Calculated properties

When orthorhombic perovskite TbFeO3 is calculated with r2SCAN+rVV10, the V/N is 11.2 A^3/atom. Measurements on it find a volume of 11.39 Å³/atom (diffraction). When LaAsO4 (I41/amd) is calculated with PET-OMAD-S (machine-learned potential), the V/N is 15.4 A^3/atom. We ran PET-MAD-S 1.6+D3(BJ) (machine-learned potential) on Y2InGaN4 (Amm2) and found that its V/N is 15.6 A^3/atom. When MnCoPtGa (F-43m) is calculated with r²SCAN, the V/N is 13.4 A^3/atom. When NaAg2Cl3 (I4/mmm) is calculated with r²SCAN, the V/N is 21.5 A^3/atom. When Ca3SnF2 (Cmcm) is calculated with HSE06, the V/N is 23.1 A^3/atom. We ran r²SCAN on YScO2 (R-3m) and found that its V/N is 15.6 A^3/atom. We ran r²SCAN on SnGeSiO6 (P312) (-1.5% biaxial strain in the (0001) plane) and found that its V/N is 9.4 A^3/atom. We ran r²SCAN on VNO (P21/c) and found that its V/N is 8.9 A^3/atom. When Cu2OCl2 (Fddd) is calculated with r2SCAN+U, the V/N is 17.6 A^3/atom. Experimentally, it has a volume of 17.32 Å³/atom (293 K, diffraction). When Ba3Sn2O7 (Cmmm) (+2% biaxial strain in the (001) plane) is calculated with PBEsol, the V/N is 16.1 A^3/atom. We ran r²SCAN on Cu3ZnV4O14 (P1) and found that its V/N is 13.3 A^3/atom.